DFT results

## RbYIn2I6 in No. 146
WC results
calculated direct band gap: 2.545 eV

## CsGdCdSe3 in No. 63
DFT (PBE) results
cell volume per atom: 33 A^3/atom
expt.: volume = 31.48 Å³/atom (153 K, diffraction)

## Hg(NO3)I in No. 62, p-type conduction
r2SCAN + SOC results
remark: The holes are so heavy that they may hop rather than move in bands, which the calculation assumes
absolute Seebeck coefficient S(T = 600 K) at doping level N = 1e+18 cm⁻³: 800 μV/K
absolute Seebeck coefficient S(T = 600 K) at doping level N = 1e+19 cm⁻³: 601 μV/K
absolute Seebeck coefficient S(T = 600 K) at doping level N = 1e+20 cm⁻³: 403 μV/K
absolute Seebeck coefficient S(T = 600 K) at doping level N = 1e+21 cm⁻³: 206 μV/K

## Lu2MgHfO6 in No. 148
r2SCAN meta-GGA results
modulus of rigidity: 79 GPa
Young's modulus: 204 GPa

## La2PbN in No. 129
DFT-LDA results
net magnetic moment μ: 0.0 μB/atom

## LiLaPaN3 in Cmcm
r2SCAN + SOC results
energy separation of the spin-split valence bands: 0.00 meV
spin-splitting parameter α of the valence band: 0.00 eV Å
CB spin splitting: 0.00 meV
spin-splitting coefficient αCB: 0.00 eV Å

## HgCd3S4 in No. 215, S on the Hg site (S_Hg)
r2SCAN+rVV10 with HSE06 band edges results
(+1/+2) defect level above the top of the valence band: 0.15 eV
(+1/+2) defect level below the bottom of the conduction band: 1.51 eV
(0/+1) defect level above the top of the valence band: 0.61 eV
(0/+1) defect level below the bottom of the conduction band: 1.05 eV
(−1/0) defect level above the top of the valence band: 1.53 eV
(−1/0) defect level below the bottom of the conduction band: 0.13 eV

## Hg2Al2C in No. 166
r2SCAN meta-GGA results
cell volume per atom: 16 A^3/atom

## B2 IrAl, neutral vacant Ir site (Va_Ir), Ir-rich
r2SCAN meta-GGA results
formation energy without structural relaxation: 1.55 eV
change in total magnetic moment: 0.0 Bohr magnetons

## glassy SnO2–In2O3–Al2O3–ZnO (58.6 mol% SnO2, 17.2 mol% In2O3, 10.2 mol% Al2O3, 14 mol% ZnO)
r2SCAN+rVV10 results
remark: a learned potential made the glass; this method failed its lab check; its conductivities tend to be low
Allen–Feldman κ at 600 K: 0.941 W/(m K)

## RbCuRuCl6 in No. 5
HSE06 hybrid DFT results
calculated band gap: 1.7 eV

## ThV2O7·2H2O in P-1
r2SCAN meta-GGA results
elastic modulus c11: 111 GPa
elastic modulus c12: 30.1 GPa
elastic modulus c13: 33.9 GPa
elastic modulus c22: 133 GPa
elastic modulus c23: 39.2 GPa
elastic modulus c33: 104 GPa

## Cu2InS3 in No. 43, (100)-oriented surface
r2SCAN+rVV10 results
surface formation energy: 0.7 J m⁻²

## ScNiIn in P-62m
r2SCAN meta-GGA results
free-carrier plasma frequency: 3.69 eV
rms Fermi velocity ⟨v_F²⟩^(1/2): 3.30 ×10⁵ m/s
λ × ρ0: 13.5 ×10⁻¹⁶ Ω m²
plasma frequency along the direction where it is lowest: 3.01 eV
largest intraband plasma frequency: 4.77 eV
resistivity–mean free path product along the best axis: 7.65 ×10⁻¹⁶ Ω m²

## VCrRu2 in No. 225
r2SCAN meta-GGA results
cell volume per atom: 13 A^3/atom

## KTlGe2Br6 in No. 146
DFT (PBEsol) results
CBM effective mass: 0.23 m_0

## K6TcF12 in No. 2
r2SCAN meta-GGA results
net magnetic moment μ: 0.2 μB/atom

## La2YRhPd2Sn3 in No. 38
r2SCAN meta-GGA results
bulk elastic modulus: 96 GPa

## Ca4SiBi in No. 15
r2SCAN meta-GGA results
calculated band gap: 0.0 eV

## SmGaSb2 in No. 20
Meep, on r2SCAN results
WGP extinction ratio at 365 nm: 36.9 dB
wire-grid transmittance T at λ = 365 nm: 65 %

## ZrMn4Ge6 in Fmm2
r2SCAN meta-GGA results
bulk elastic modulus: 97 GPa

## Ba2Pt3AuZn4 in No. 115
r2SCAN meta-GGA results
reflectivity (450 nm): 50 %
reflectivity (550 nm): 53 %
reflectivity (633 nm): 61 %
reflectivity (650 nm): 62 %

## SrGaTaO5 in No. 15, at 600 K
r2SCAN meta-GGA results
lattice thermal conductivity κL of an individual 100 nm crystallite along the a axis: 2.2 W/(m K)
lattice thermal conductivity along the b axis within a single 100 nm grain: 1.6 W/(m K)
lattice thermal conductivity along the c axis within a single 100 nm grain: 2.1 W/(m K)

## NbVO4 in No. 13
r2SCAN+U results
electric field gradient Vzz at Nb: 8.15 ×10²¹ V/m²
quadrupole asymmetry parameter for niobium: 0.16
size of the Nb NMR quadrupolar coupling CQ: 63.1 MHz
highest nuclear quadrupole resonance frequency of niobium: 10.5 MHz
electric field gradient Vzz at V: -7.91 ×10²¹ V/m²
quadrupole asymmetry parameter for vanadium: 0.10